DFT results

NiAlSb (nickel aluminum antimonide) (space group F-43m)
functional: r²SCAN
volume per atom: 17.2 Å3/atom

ordered Mg₀.₁₂₅Cd₀.₈₇₅S₀.₁₂₅Se₀.₈₇₅ (space group P3m1)
functional: PET-OMAD-S+D3(BJ) (machine-learned potential)
volume per atom: 26.6 Å3/atom

C₆H₆BClO₂ (space group P2₁/c)
functional: r2SCAN+rVV10
volume per atom: 10.9 Å3/atom
expt.: volume = 11.86 Å³/atom (133 K, diffraction)

Zr5Au4Al (space group P4/mmm)
functional: r²SCAN
volume per atom: 19.5 Å3/atom